Calculations on a N-on-O substitution in Ba2TiO4 in P21/c (Wyckoff position 4e at (0.28, 0.01, 0.57)) with r2SCAN with HSE06 band edges (remark: further charges may be stable) yield a photoluminescence linewidth at 300 K for recombination of a conduction-band electron with the defect in charge state 0 of 0.64 eV.

Calculations on KSmHP3O10 in P-1 with r2SCAN (remark: 4f levels left out) yield a dE_g/dP of 88.0 meV/GPa, a theoretical hydrostatic deformation potential of the gap (dE_g/dlnV) of -3.35 eV, a theoretical direct-gap volume deformation potential a_V of -3.91 eV and a bulk modulus of elasticity of 38.1 GPa.

With HSE06, we obtain for a Li interstitial complexed with an Al-on-Hf substitution in monoclinic HfO2 an E_b (Al_{Hf}⁰ + Li_{i}⁺ ⇌ (Al_{Hf}–Li_{i})⁺, energy released on pairing) of 0.95 eV and an E_b (Al_{Hf}⁻ + Li_{i}⁺ ⇌ (Al_{Hf}–Li_{i})⁰, energy released on pairing) of 1.16 eV.

With r2SCAN, we obtain for Li5MnH8 in Cmmm a principal EFG component V_zz at the Mn site of 12.8 ×10²¹ V/m², a quadrupole asymmetry parameter for manganese of 0.09, an unsigned quadrupole coupling constant (QCC) of Mn of 102 MHz and a max. NQR freq. (Mn) of 30.5 MHz.

Calculations on CuSe3Br in Pmna with optB86b-vdW, Reuss's bound, as under hydrostatic pressure yield a compression modulus of 17 GPa.

With r2SCAN, we obtain for Li2LaAlO4 in I-42m an E_f of -2.99 eV atom⁻¹.

With r2SCAN, we obtain for Ca3NbFe2S9 in P-3m1 (on the lattice of Sr3NbFe2S9) a DOS within ~0.4 eV of E_F of 0.381 states/eV per atom, a spin polarisation of the electronic states near the Fermi level of -26.35 % and a maximum site-projected spin moment of 3.292 μ_B.

Calculations on HfV2F8 in C2/m with r2SCAN + spin-orbit coupling yield a magnetic anisotropy constant K of 0.031 MJ/m³ and a MAE of 0.014 meV per magnetic atom.

Calculations on CaLa3Mn4O12 in Pm with r2SCAN+U yield a minimum Mn–O interatomic distance of 1.95 Å, a minimum Ca–O interatomic distance of 2.39 Å and a minimum La–O interatomic distance of 2.43 Å.

Calculations on YNi2In3 in P6/mmm with r2SCAN yield a minimum Ni–In interatomic distance of 2.64 Å and a minimum Y–Ni interatomic distance of 3.30 Å.

With vdW-DF-cx, we obtain for a (100)-cut slab of Pt5Ag6 (around 9 Å thick, {211} surface in the parent cubic setting, substitutional Pd on the outermost Pt sites) a work function Φ of 4.83 eV.

Calculations on Cu2MnHfS4 in I-42m with r2SCAN yield an rms thermal displacement of S atoms parallel to c at 298 K of 0.110 Å and a 298 K rms displacement ⟨u_⊥c²⟩^(1/2) of sulfur atoms of 0.119 Å.

Calculations on LaWN3 in P21/m with r2SCAN yield an E_f of -1.23 eV atom⁻¹.

Calculations on Au2GeBi in R-3m with r2SCAN yield an Au-5d N(E_F) per eV per Au atom of 0.10, a Ge-4s N(E_F) per eV per Ge atom of 0.048, a Ge-4p N(E_F) per eV per Ge atom of 0.59, a Bi-6s N(E_F) per eV per Bi atom of 0.016 and a Bi-6p N(E_F) per eV per Bi atom of 0.58.

With r2SCAN+rVV10 with HSE06 band edges, we obtain for F on O's site in C6H6AgNO3S in P21/c (site 4e at 0.11 0.5 0.76, in equilibrium with the phases into which the crystal would decompose) a formation energy at the VBM for charge state 0 of 1.63 eV and a formation energy at the VBM for charge state -1 of 3.73 eV.

Calculations on CaCuNiP2 in I-4m2 with r2SCAN yield a phonon-limited in-plane resistivity ρ_ab at 300 K of 14.94 uOhm cm, a phonon-limited electrical resistivity ρ_c at 300 K of 11.64 uOhm cm, an electron-phonon mass enhancement parameter λ of 0.215 and a conduction-electron mean free path at 300 K of 13.76 nm.

With r2SCAN, we obtain for the (100) surface of BaMgSi in P4/nmm (ending in BaMgSi over BaMgSi) a vertical relaxation of surface barium (negative towards the centre of the slab) of 0.06 Å, a vertical relaxation of surface magnesium (negative towards the centre of the slab) of -0.11 Å and a vertical relaxation of surface silicon (negative towards the centre of the slab) of -0.28 Å.

With r2SCAN+U, we obtain for BaLaCoO4 in P212121 an energy separation to the next valence band of the same spin of 0.00 eV.

With r2SCAN, we obtain for LiLu(CO3)2 in R-3 an electron effective mass of 1.10 m₀.

Experiment gives C4H8BrNO2 (P212121) a volume of 9.98 Å³/atom (90 K, diffraction). With r2SCAN+rVV10, we obtain for C4H8BrNO2 in P212121 an atomic volume of 9.7 Å³ per atom.

Calculations on Ba2SrTiSn2O9 in P-3m1 with AM05 (remark: doubtful: the cell and its end members may not have kept one structure) yield a mixing enthalpy with respect to P-3m1 Ba3TiSn2O9 and P-3m1 Sr3TiSn2O9 of 2.180 meV/atom.

Calculations on Mg2LaYZn4In2 in C222 with rMS-RPBEl yield a DOS within ~0.4 eV of E_F of 0.513 states/eV per atom and a mixing enthalpy with respect to I-4m2 MgLaZn2In and I-4m2 MgYZn2In of 1.938 meV/atom.

Calculations on Tb3Si2S8I in C2/c with r2SCAN yield an energy spacing of the two uppermost valence bands of 0.02 eV.

With r2SCAN, we obtain for Sc5ZrAs6 in C2/m a compression modulus of 98 GPa.

Calculations on NaIn2Br3 in C2/c (C2 order with 56% unlike pairs) with PBEsol (remark: doubtful: it relaxed to a cell whose proportions differ from the given one's by over 8%) yield an electron effective mass of 0.37 m₀.

Calculations on Li4CuNBrCl in Imm2 with r2SCAN+D3(BJ) yield an E_f of -1.17 eV atom⁻¹.

Calculations on Na2BeB2O5 in C2/c with r2SCAN yield an energy above the convex hull of 0.0 meV/atom, an E_coh of 5.81 eV atom⁻¹ and a calculated density of 2.53 g/cm^3.

Calculations on a Ga-on-Hf substitution complexed with a Ga-on-Hf substitution in ordered Hf0.5Zr0.5O2 in Pc (modeled as an ordered alloy) with r2SCAN (remark: some electrons of Ga_Hf–Ga_Hf(-4) may be the host's own; some electrons of Ga_Hf(-3) may be the host's own; the host may rearrange around Ga_Hf(-3)) yield an E_b (Ga_{Hf}³⁻ + Ga_{Hf}⁻ ⇌ (Ga_{Hf}–Ga_{Hf})⁴⁻, energy released on pairing) of 0.11 eV.

With r2SCAN+rVV10 shifted to the HSE06 gap, we obtain for Rb2ErTmSe4 in P2/m a refractive index at 589 nm normal to the ab plane of 2.31, a refractive index n along [010] at λ = 589 nm of 2.45 and a refractive index n_a at 589 nm of 2.45.

Calculations on YRhSe in F-43m with HSE12 yield a theoretical smallest direct gap of 0.265 eV.

Calculations on C8H12O4 in P-1 with r2SCAN + spin-orbit coupling yield a r2SCAN band gap with spin-orbit coupling of 4.88 eV.

Calculations on Li4RaN2 in I41/amd with r2SCAN yield an energy spacing of the two uppermost valence bands of 0.00 eV.